Simulation summary

r²SCAN gives tetragonal Au8 Mg1 [I4/mmm] a mean atomic volume of 17.4 Å^3/atom.
r2SCAN+U predicts that monoclinic Cl3 La3 O6 Pu1 [P21] has a mean atomic volume of 17.1 Å^3/atom.
HSE06+D3 predicts that cubic Hf1 Rh1 [Pm-3m] has a mean atomic volume of 16.6 Å^3/atom. When it is measured, the volume is 16.80 Å³/atom (diffraction).
r2SCAN+U gives orthorhombic Ca1 Fe4 O6 [Cmcm] a mean atomic volume of 10.6 Å^3/atom. In experiments on it, the volume is 10.61 Å³/atom (diffraction).
LDA gives rhombohedral Al5 In2 P3 Sb4 [R3m] a mean atomic volume of 26.2 Å^3/atom.
MS-B86bl predicts that Hf3ZrN [Pm-3m] has a mean atomic volume of 18.1 Å^3/atom.
r²SCAN predicts that tetragonal Fe1 Mn2 Pd5 [I4/mmm] has a mean atomic volume of 14.6 Å^3/atom.
MS0 gives tetragonal Ba1 Ge2 Pd1 Si1 [I4mm] a mean atomic volume of 20.7 Å^3/atom.